First-principles data

Compound	Space group	Case	Theory	Result	experiment
NaCl-type rubidium bromide	-	-	PBEsol	G_VRH 6.95 GPa; VRH Young's modulus 17.87 GPa; elastic constant C11 33.48 GPa; elastic constant C12 4.15 GPa; elastic constant C44 3.99 GPa; Poisson's ratio ν_H in the Hill approximation 0.286	shear modulus 6.46 GPa (NaCl structure, polycrystal, 298 K, Voigt-Reuss-Hill average of single-crystal constants, from single-crystal elastic constants), Young's modulus 16.71 GPa (NaCl structure, polycrystal, 298 K, Voigt-Reuss-Hill average of single-crystal constants, from single-crystal elastic constants), C11 31.57 GPa (NaCl structure, single crystal, 298 K, adiabatic, ultrasonic), C12 4.8 GPa (single crystal), C44 3.84 GPa (NaCl type, single crystal, 298 K, adiabatic), Poisson's ratio 0.297 (rock salt, single crystal, 300 K, Hill average of measured single-crystal constants, ultrasonic pulse)
ZrPtGe	F4̄3m	-	SevenNet-l3i5 (machine-learned potential)	G_VRH 35.00 GPa; VRH Young's modulus 97.27 GPa; elastic constant C11 176.3 GPa; elastic constant C12 132.1 GPa; elastic constant C44 47.59 GPa; Poisson's ratio ν_H in the Hill approximation 0.390	-
rock-salt calcium oxide	Fm3̄m	-	PET-OMAD-S (machine-learned potential)	G_VRH 76.16 GPa; VRH Young's modulus 185.6 GPa; elastic constant C11 217.8 GPa; elastic constant C12 55.89 GPa; elastic constant C44 73.12 GPa; Γ-point frequency of the computational cell's topmost phonon branch 378.0 cm-1	shear modulus 76.1 GPa (polycrystal, 298 K), Young's modulus 200 GPa (ceramic), C11 223 GPa (NaCl type, single crystal, 298 K), C12 60 GPa, C44 80.6 GPa (cubic)
antifluorite magnesium germanide	Fm3̄m	at 1.5 gigapascals	PBE	G_VRH 45.59 GPa; VRH Young's modulus 107.8 GPa; elastic constant C11 117.1 GPa; elastic constant C12 26.22 GPa; elastic constant C44 45.70 GPa; Poisson's ratio ν_H in the Hill approximation 0.182	Mg2Ge (Fm-3m) at ambient pressure: shear modulus 46.8 GPa (Voigt average from measured stiffnesses), C11 117.9 GPa (sound velocities), C12 23 GPa (single crystal, 298 K, adiabatic), C44 46.5 GPa (sound velocities)
L10 PdAu	P4/mmm	-	PET-OMAD-S (machine-learned potential)	G_VRH 36.47 GPa; VRH Young's modulus 102.4 GPa; Γ-point frequency of the computational cell's topmost phonon branch 195.1 cm-1; enthalpy of mixing ΔH_mix with respect to pure Fm3̄m palladium and Fm3̄m gold -85.65 meV/atom; Poisson's ratio ν_H in the Hill approximation 0.404; longitudinal wave velocity of the polycrystalline aggregate 3.750 km/s	-
Ti4RhAl7	Pmmm	-	PET-OMat-S (machine-learned potential)	G_VRH 64.06 GPa; VRH Young's modulus 162.1 GPa; Poisson's ratio ν_H in the Hill approximation 0.266; longitudinal wave velocity of the polycrystalline aggregate 6.857 km/s; aggregate shear-wave velocity V_S 3.874 km/s; Debye temperature (elastic) 512.7 K	-
chalcopyrite GaP₀.₅As₀.₅	-	-	PBEsol	G_VRH 48.11 GPa; elastic constant C33 122.2 GPa; elastic constant C44 61.35 GPa; Poisson's ratio ν_H in the Hill approximation 0.216; calculated Vickers hardness (empirical relation) 7.264 GPa	-
WAl₅	P6₃22	-	PET-OMAD-S (machine-learned potential)	G_VRH 99.59 GPa; VRH Young's modulus 241.8 GPa; elastic constant C11 257.3 GPa; elastic constant C12 67.34 GPa; elastic constant C13 83.34 GPa; elastic constant C33 289.0 GPa	-
ScAu2Al	Fm-3m	-	PET-OMAD-S (machine-learned potential)	G_VRH 25.82 GPa; VRH Young's modulus 72.22 GPa; elastic constant C11 139.9 GPa; elastic constant C12 107.7 GPa; elastic constant C44 35.45 GPa; Poisson's ratio ν_H in the Hill approximation 0.398	-
Fe₂ZrSi₂	I4/mmm	-	PET-OMAD-S (machine-learned potential)	G_VRH 83.11 GPa; VRH Young's modulus 216.4 GPa; elastic constant C11 272.6 GPa; elastic constant C12 116.8 GPa; elastic constant C13 146.3 GPa; elastic constant C33 277.0 GPa	-
tetragonal LaC2	I4/mmm	-	PET-OMat-S (machine-learned potential)	G_VRH 30.37 GPa; VRH Young's modulus 81.90 GPa; elastic constant C11 126.5 GPa; elastic constant C12 71.74 GPa; elastic constant C13 26.82 GPa; elastic constant C33 344.2 GPa	-
SnSiO4	Pc	-	PBEsol	G_VRH 22.91 GPa; VRH Young's modulus 56.31 GPa; Poisson's ratio ν_H in the Hill approximation 0.229; longitudinal wave velocity of the polycrystalline aggregate 4.112 km/s; aggregate shear-wave velocity V_S 2.439 km/s	-
B₂AlP₂Sb	P3m1	-	PET-OMAD-S (machine-learned potential)	G_VRH 61.65 GPa; VRH Young's modulus 154.7 GPa; elastic constant C11 184.5 GPa; elastic constant C12 62.26 GPa; elastic constant C13 55.49 GPa; elastic constant C33 235.9 GPa	-
Ca6AsNSb2	Fm-3m	-	MACE-MPA-0 (machine-learned potential)	G_VRH 26.42 GPa; VRH Young's modulus 67.45 GPa; Γ-point frequency of the computational cell's topmost phonon branch 317.1 cm-1; Poisson's ratio ν_H in the Hill approximation 0.276; longitudinal wave velocity of the polycrystalline aggregate 4.948 km/s; aggregate shear-wave velocity V_S 2.751 km/s	-
Ti₂CuAl	I4/mmm	-	MACE-MPA-0 (machine-learned potential)	G_VRH 46.45 GPa; VRH Young's modulus 121.8 GPa; elastic constant C11 133.2 GPa; elastic constant C12 85.22 GPa; elastic constant C13 96.21 GPa; elastic constant C33 147.5 GPa	-
boron nitride	P6̄m2	-	rev-vdW-DF2	G_VRH 95.01 GPa; VRH Young's modulus 231.9 GPa; relative energy vs. the wurtzite polymorph -16.46 meV/atom; Poisson's ratio ν_H in the Hill approximation 0.220	BN (cubic (c-BN), F-43m): shear modulus 405 GPa; BN (cubic, F-43m): Poisson's ratio 0.15; BN (α, P63/mmc): Young's modulus 33.73 GPa (ceramic, 298 K, hot-pressed, perpendicular to pressing direction)
BeSnAs₂	R3m	-	PBE	G_VRH 38.12 GPa; VRH Young's modulus 94.04 GPa; elastic constant C11 114.8 GPa; elastic constant C12 31.61 GPa; elastic constant C13 28.03 GPa; elastic constant C33 124.6 GPa	-
Mg₃Lu₂Sc	P3̄m1	-	PET-OMAD-S (machine-learned potential)	G_VRH 23.11 GPa; VRH Young's modulus 59.50 GPa; Γ-point frequency of the computational cell's topmost phonon branch 232.2 cm-1; energy relative to the composition-weighted average of MgLu and MgSc in their Pm3̄m forms 20.58 meV/atom; Poisson's ratio ν_H in the Hill approximation 0.287; longitudinal wave velocity of the polycrystalline aggregate 3.791 km/s	-
PbFCl-type BaFI	-	-	PBEsol	G_VRH 16.98 GPa; VRH Young's modulus 43.61 GPa; elastic constant C11 60.56 GPa; elastic constant C12 24.87 GPa; elastic constant C13 27.17 GPa	C11 55.8 GPa (sound velocities)
TiAg₃	P4/mmm	-	MACE-MPA-0 (machine-learned potential)	G_VRH 25.53 GPa; VRH Young's modulus 69.99 GPa; elastic constant C11 128.0 GPa; elastic constant C12 54.47 GPa; elastic constant C13 83.37 GPa; elastic constant C33 120.0 GPa	-
NiGa	R-3m	-	PET-OMAD-S (machine-learned potential)	G_VRH 28.45 GPa; VRH Young's modulus 80.35 GPa; elastic constant C11 155.9 GPa; elastic constant C12 151.1 GPa; elastic constant C44 83.49 GPa; Γ-point frequency of the computational cell's topmost phonon branch 217.6 cm-1	-
cubic boron arsenide	F4̄3m	at 12 gigapascals	PET-OMAD-S (machine-learned potential)	G_VRH 117.6 GPa; VRH Young's modulus 290.3 GPa; elastic constant C11 296.8 GPa; elastic constant C12 125.2 GPa; elastic constant C44 145.2 GPa; Poisson's ratio ν_H in the Hill approximation 0.235	BAs (F-43m) at ambient pressure: C11 291 GPa (single crystal, 295 K, picosecond interferometry); BAs (cubic, F-43m) at ambient pressure: Young's modulus 388 GPa (single crystal), C44 149 GPa (single crystal, 298 K), Poisson's ratio 0.22; BAs (zinc blende, F-43m) at ambient pressure: C12 79.5 GPa (single crystal, from C11 and literature bulk modulus); BAs (zincblende, F-43m) at ambient pressure: shear modulus 128 GPa (single crystal, averaged)
Cs₂HF	P4/mmm	-	PBEsol	G_VRH 9.46 GPa; VRH Young's modulus 23.96 GPa; Γ-point frequency of the computational cell's topmost phonon branch 520.0 cm-1; energy relative to the composition-weighted average of CsF and CsH in their Fm3̄m forms 5.667 meV/atom; Poisson's ratio ν_H in the Hill approximation 0.267; longitudinal wave velocity of the polycrystalline aggregate 2.643 km/s	-
rock-salt tin telluride	Fm3̄m	-	PBEsol	G_VRH 32.10 GPa; VRH Young's modulus 78.93 GPa; elastic constant C11 142.2 GPa; elastic constant C12 1.80 GPa; elastic constant C44 17.83 GPa; Γ-point frequency of the computational cell's topmost phonon branch 86.70 cm-1	shear modulus 20.8 GPa (isotropic average of measured elastic constants), Young's modulus 51.2 GPa (ultrasonic pulse echo), C11 109.3 GPa (cubic, 293 K), C12 7.5 GPa (298 K), C44 11.72 GPa (298 K)